{"compound": "triclinic C14H6Ag2N2O10U", "space_group": "P-1", "method": "r2SCAN+rVV10", "energy above hull [meV/atom]": 204, "cohesive energy [eV/atom]": 5.64, "density [g/cm³]": 3.51, "formation energy with spin-orbit coupling [eV/atom]": -0.715}
{"compound": "palladium silicide (11-21) (P-62m) on a copper gallium telluride (110) (I-42d) substrate", "method": "r2SCAN+rVV10 with HSE06 band edges", "remark": "this method failed a lab check: a barrier's change between two metals on one substrate", "electron barrier [eV]": 0.79, "hole barrier [eV]": 0.41}
{"compound": "amorphous SiO2–HfO2 dielectric stack incorporating a layer of Ti–W–O with cation fractions of 75% Ti and 25% W", "method": "r2SCAN meta-GGA", "remark": "a learned potential made the glass", "threshold shift [V]": -0.244, "added thickness [Å]": 2.94, "energy per cation from its crystalline oxide [eV]": 0.252}
{"compound": "orthorhombic TiNa2GeS5", "space_group": "Cmc2_1", "method": "HSE06 hybrid DFT", "calculated least direct gap [eV]": 2.14, "calculated band gap with spin-orbit coupling [eV]": 2.14}
{"compound": "tetragonal YbCs2Cl4", "space_group": "I4/mmm", "system": "+0.75% biaxial strain in the (001) plane", "method": "r2SCAN meta-GGA", "lowest optical phonon at the zone centre (negative if imaginary) [cm⁻¹]": 37.27}
{"compound": "orthorhombic Ti2HfGe", "space_group": "Cmcm", "method": "r2SCAN meta-GGA", "sizes of spin moments (with spin-orbit coupling, Ti) [μB]": 0.60}
{"compound": "Cd2SnSiP4", "space_group": "I-4", "system": "(110) surface, ending in P over CdSn, from the bulk band edges", "method": "HSE06 hybrid DFT", "surface electron affinity [eV]": 3.71}
{"compound": "TaNi3Pd2", "space_group": "Cmmm", "method": "r2SCAN meta-GGA", "shear modulus [GPa]": 87.0, "Young's modulus [GPa]": 230, "Poisson ratio": 0.32, "density [g/cm³]": 12.1, "hydrostatic bulk modulus [GPa]": 216, "universal anisotropy index": 0.54}
{"compound": "C6H8BKN4", "space_group": "Cmc21", "method": "r2SCAN and r2SCAN+rVV10", "static permittivity": 3.3}
{"compound": "Sc3MgO", "space_group": "Cm", "method": "r2SCAN meta-GGA", "elastic constant (C46) [GPa]": -17.5}
{"compound": "Zn2Ga2N2SO", "space_group": "Pm", "method": "MS1", "calculated smallest direct gap [eV]": 0.566}
{"compound": "tetragonal Au4PdCa5", "space_group": "P4/mmm", "method": "r2SCAN meta-GGA", "states at Fermi level with spin-orbit coupling [per eV per atom]": 0.49}
{"compound": "monoclinic Ba2SiO4", "space_group": "P2_1/m", "measured": "Ba2SiO4 (Pnma): refractive index 1.81 (at 589 nm, least principal value, immersion)", "method": "HSE06 hybrid DFT", "electronic permittivity": 2.94, "refractive index": 1.72, "birefringence": 0.023, "reflectance below the gap": 0.069, "electronic polarisability [Å³ per formula unit]": 11.7}
{"compound": "hexagonal Al3RuY3Si2", "space_group": "P-62m", "method": "SG4", "density of states within about 0.2 eV of the Fermi level [states/eV per atom]": 0.369, "shear modulus (Hill average) [GPa]": 73.72, "Young's modulus (Hill average) [GPa]": 178.6, "elastic constant C11 [GPa]": 174.3, "elastic constant C12 [GPa]": 41.38, "elastic constant C13 [GPa]": 78.48}
{"compound": "rhombohedral InIr8Y3", "space_group": "R3m", "method": "r2SCAN meta-GGA", "permittivity at 633 nm (ε1)": -13, "permittivity at 633 nm (ε2)": 42}
{"compound": "tetragonal Sn2CuPd9", "space_group": "P4/mmm", "method": "r2SCAN meta-GGA", "colour CIELAB (L*)": 83, "colour CIELAB (a*)": 2, "colour CIELAB (b*)": 3, "colour CIELAB (C*)": 4}